formula, space group, functional, remark, Mn²⁺ photoluminescence (PL) energy [eV]
La2MgGeO6, R-3, "a hybrid's calculation of manganese's light (HSE06 ΔSCF on r2SCAN+U's structure, scaled to measurement)", -, 1.6
Mg5Se4S, Immm, "a hybrid's calculation of manganese's light (HSE06 ΔSCF on r2SCAN+U's structure, scaled to measurement)", -, 1.9
CaZr(AsO4)2, I-4m2, "a hybrid's calculation of manganese's light (HSE06 ΔSCF on r2SCAN+U's structure, scaled to measurement)", -, 2.41
Mg2CdZnS4, I-42m, "a hybrid's calculation of manganese's light (HSE06 ΔSCF on r2SCAN+U's structure, scaled to measurement)", -, 2.189
CaO2, C2/c, "a hybrid's calculation of manganese's light (HSE06 ΔSCF on r2SCAN+U's structure, scaled to measurement)", "relaxed in a mixed state, so perhaps too high", 1.44
dolomite (CaMg(CO3)2), -, "a hybrid's calculation of manganese's light (HSE06 ΔSCF on r2SCAN+U's structure, scaled to measurement)", -, 1.832
Ca3In2Br8, C2/m, "a hybrid's calculation of manganese's light (HSE06 ΔSCF on r2SCAN+U's structure, scaled to measurement)", -, 1.995
cubic Ba2CaWO6, -, "a hybrid's calculation of manganese's light (HSE06 ΔSCF on r2SCAN+U's structure, scaled to measurement)", -, 2.012
Sr2La2Mg2TaSbO12, P1, "a hybrid's calculation of manganese's light (HSE06 ΔSCF on r2SCAN+U's structure, scaled to measurement)", -, 1.47